Calculated properties

Co2Al5 (P63/mmc) | LDA | longitudinal speed of sound: 7.67 km/s | transverse speed of sound: 4.53 km/s | Debye temperature: 634 K [experimental value: Debye temperature 601 K (single crystal, calorimetric, relaxation calorimetry)]
non-crystalline SiBaBYO<sub>x</sub>N<sub>y</sub> (Si:Ba:B:Y = 84:6:5:5, O:N = 78:22) | r2SCAN+rVV10 (remark: a learned potential made the glass) | longitudinal speed of sound: 5.91 km/s | transverse speed of sound: 3.46 km/s
halite (table salt) | RPBE | longitudinal speed of sound: 4.32 km/s | transverse speed of sound: 2.52 km/s | Debye temperature: 285 K [experimental value: longitudinal speed of sound 4780 m/s, or 4.78 km/s, transverse speed of sound 2.62 km/s (isotropic average), Debye temperature 320 K (from elastic constants)]
rutile chromium dioxide | BLYP | longitudinal speed of sound: 8.89 km/s | transverse speed of sound: 4.96 km/s | Debye temperature: 753 K